- Zn$_8$Ga$_{15}$Ge$_8$SbN$_{32}$ (space group I$\bar{4}$, tetragonal): r²SCANh formation enthalpy -0.42 eV/atom
- C$_4$H$_8$Cl$_3$MnN (space group Cmc2$_1$, orthorhombic): r²SCAN+rVV10 shifted to the HSE06 gap direct absorption edge (α = 1 μm⁻¹) 5.37 eV, calculated absorption onset relative to the band gap 0.01 eV, direct absorption edge (α = 10 μm⁻¹) 5.53 eV, α at 589 nm (direct transitions only) 0.00 per μm, ideal solar cell efficiency for a 0.5 μm thick absorber with direct absorption only 0.0 %
- MgYIr4 (space group F-43m): r2SCAN (remark: without LO-TO splitting) highest phonon wavenumber at q = 0 (without LO–TO splitting) 248 cm^-1
- strontium vanadium oxide Sr$_3$V$_2$O$_6$ (space group P$\bar{1}$, triclinic): r²SCAN+U Sr-projected mean phonon frequency 148 cm^-1, V-projected mean phonon frequency 287 cm^-1, O-projected mean phonon frequency 381 cm^-1
- Au2RuMoO6 (space group P2_1/m): r2SCAN density ρ 6.92 g/cm³, energy above the convex hull of competing phases 119 meV per atom, cohesive energy 4.67 eV/atom
- Ba$_{0.5}$Pb$_{0.5}$TiO$_3$/Sr$_{0.5}$Ca$_{0.5}$Zr$_{0.25}$Sn$_{0.75}$O$_3$ heterostructure, coherently strained to (001)-oriented Ba$_{0.5}$Pb$_{0.5}$TiO$_3$: a dielectric-dependent hybrid + spin-orbit coupling (remark: this method failed a lab check: barrier for electrons) conduction-band edge of Sr$_{0.5}$Ca$_{0.5}$Zr$_{0.25}$Sn$_{0.75}$O$_3$ above that of Ba$_{0.5}$Pb$_{0.5}$TiO$_3$ 1.528 eV
- calcium cobalt gold silicide CaCoAuSi$_2$ (space group I$\bar{4}$m2, tetragonal): PET-OMat-S (machine-learned potential) mean atomic volume 17.1 Å³/atom
- HfCrC (space group P-62m): r2SCAN CIELAB lightness L* 78, a* coordinate in CIELAB color space 2, yellowness (b*) 6, chroma C* 6
- intermetallic YHfPd$_2$ (space group R$\bar{3}$m, rhombohedral): r2SCAN unscreened free-carrier plasma energy ħω_p 4.18 eV, lowest unscreened intraband plasma energy over electric-field directions 3.38 eV, lowest plasmon energy ħω_pl 12.02 eV, LSPR quality factor −ε′/ε″ (λ = 633 nm) 0.34, solar energy absorption of an opaque layer 43 %, luminous transmittance T$_{lum}$ for a 10 nm thin film 37 %
- strontium bismuth oxide SrBi$_2$O$_4$ (space group C2/m, monoclinic): r²SCAN+rVV10 Wulff-averaged surface energy 0.34 J/m², Wulff area ratio A$_{hkl}$/A$_{total}$ for the dominant form 54 %, equilibrium morphology flatness 2.29, elongation of the crystal's equilibrium form 1.5, particle sphericity from the Wulff construction 0.75, ΔE$_f$ (5 nm particle) -1.844 eV/atom
- Nd2Tl (space group P63/mmc): r2SCAN spectral position of the reflectivity minimum 440 nm, reflectance at the local minimum of the reflection spectrum 42 %
- intermetallic CaYZn$_3$ (space group Cmcm, orthorhombic): r2SCAN Ca 3d partial density of states at the Fermi level per eV per Ca atom 0.74, Y 4d partial density of states at the Fermi level per eV per Y atom 1.52, Zn 3d partial density of states at the Fermi level per eV per Zn atom 0.011
- intermetallic Zn$_9$GaAl$_2$ (space group P4/mmm, tetragonal): r2SCAN formation enthalpy 0.05 eV/atom
- amorphous LaAlO3, interstitial H, mean over sites: HSE06 (remark: this method failed its lab check; a learned potential made the glass) effective electron–electron correlation energy U (charge state 0) -2.92 eV
- CaLa3Ru (space group P1): r2SCAN worst-axis ρ$_{0λ}$ 54.5 ×10⁻¹⁶ Ω m²
- gadolinium bismuth tin oxide Gd$_3$BiSn$_4$O$_{14}$ (space group R$\bar{3}$m, rhombohedral): r2SCAN valence band effective density of states N$_v$ at 300 K 2.2e+20 cm^-3, VB1–VB2 splitting in the spin channel of the VBM 0.10 eV, absolute VBM↑–VBM↓ separation 0.05 eV
- yttrium indate (space group P6$_3$cm, hexagonal): B1WC calculated widest DOS gap near the Fermi level E$_F$ 3.432 eV, calculated HOMO-LUMO gap 3.432 eV; vs experimental value: band gap = 3.8 eV (powder, diffuse reflectance edge)
- Mo$_3$SnS$_7$Te (space group P3m1, trigonal): rVV10 softest optical mode frequency at q = 0 (negative if unstable) 13.57 cm^-1
- Zr5NbFe4 (space group P4/mmm): r2SCAN (remark: metallic, and in good metals electrons carry most of the heat) ratio of bulk modulus to shear modulus 2.50, longitudinal sound velocity v$_L$ 4.97 km s⁻¹, transverse sound velocity 2.54 km s⁻¹, average elastic wave velocity v$_m$ 2.84 km s⁻¹, θ$_{Debye}$ 329 K, theoretical minimum κ$_L$ 0.84 W/m-K
- cesium scandium zirconium telluride Cs$_2$Sc$_2$ZrTe$_6$ (space group C2/m, monoclinic): r²SCAN+rVV10 average QTAIM charge of Cs 0.78 e, average QTAIM charge of Sc 1.70 e, average QTAIM charge of Zr 1.86 e, average QTAIM charge of Te -1.14 e
- sodium bismuth scandium sulfide Na$_2$BiScS$_4$ (space group P2/m, monoclinic): r²SCAN + spin-orbit coupling r2SCAN band gap with spin-orbit coupling 1.91 eV
- intermetallic Hf$_3$Re$_2$Zn (space group P4/mmm, tetragonal): r2SCAN Hf 5d partial density of states at the Fermi level per eV per Hf atom 0.50, Re 5d partial density of states at the Fermi level per eV per Re atom 0.60, Zn 3d partial density of states at the Fermi level per eV per Zn atom 0.021
- CoMnFeO4 (space group P4122): r²SCAN+U Co 3d orbital occupancy per atom 7.2, occupied Co 3d band center relative to the valence band maximum -3.62 eV, Mn 3d orbital occupancy per atom 4.9, occupied Mn 3d band center relative to the valence band maximum -4.36 eV, Fe 3d orbital occupancy per atom 5.6, occupied Fe 3d band center relative to the valence band maximum -7.09 eV
- intermetallic BaSrMg$_4$ (space group F$\bar{4}$3m, cubic): LDA calculated E$_{gap}$ 0.00 eV
- ZnC$_2$O$_4$·2H$_2$O (space group C2/c, monoclinic): r²SCAN+rVV10 stiffness matrix element C$_{11}$ 23.3 GPa, stiffness matrix element C$_{12}$ 16.3 GPa, stiffness matrix element C$_{13}$ 16.4 GPa, stiffness matrix element C$_{22}$ 172 GPa, stiffness matrix element C$_{23}$ 38.6 GPa, stiffness matrix element C$_{33}$ 107 GPa
- ZrFeCo2 (space group R-3m): r2SCAN density of electronic states at ε$_F$ 0.99 per eV per atom
- intermetallic Sc$_4$Mg$_5$Hf (space group P4/mmm, tetragonal): r2SCAN real permittivity ε′ at 633 nm -2.4, Im(ε) at 633 nm 20
- orthopyroxene zinc metasilicate: r2SCAN a-axis hole effective mass 3.4 m_e, hole eff. mass (c direction) 4.7 m_e, effective hole mass parallel to b 46 m_e
- Ba$_2$MgMo$_4$O$_{10}$(SeO$_3$)$_4$ (space group P1, triclinic): r²SCAN+U Ba 5p orbital occupancy per atom 5.9, occupied Ba 5p band center relative to the valence band maximum -11.67 eV, Mo 4d orbital occupancy per atom 3.4, occupied Mo 4d band center relative to the valence band maximum -4.93 eV, Se 4p orbital occupancy per atom 2.0, occupied Se 4p band center relative to the valence band maximum -6.07 eV
- Hf$_3$GeCN (space group P$\bar{3}$m1, trigonal): r2SCAN Hf 5d partial density of states at the Fermi level per eV per Hf atom 0.40, Ge 4s partial density of states at the Fermi level per eV per Ge atom 0.016, Ge 4p partial density of states at the Fermi level per eV per Ge atom 0.20, C 2p partial density of states at the Fermi level per eV per C atom 0.050, N 2p partial density of states at the Fermi level per eV per N atom 0.080
- yttrium scandium zirconium oxide YSc$_2$ZrO (space group P4/mmm, tetragonal): r2SCAN stiffness matrix element C$_{11}$ 107 GPa, stiffness matrix element C$_{12}$ 68.3 GPa, stiffness matrix element C$_{13}$ 54.1 GPa, stiffness matrix element C$_{33}$ 132 GPa, stiffness matrix element C$_{44}$ 62.9 GPa, stiffness matrix element C$_{66}$ 65.2 GPa
- 1T-moly disulfide, (20$\bar{2}$1)-oriented surface: r²SCAN+rVV10 (remark: perhaps lowered by a distortion) surface energy σ 0.38 J/m²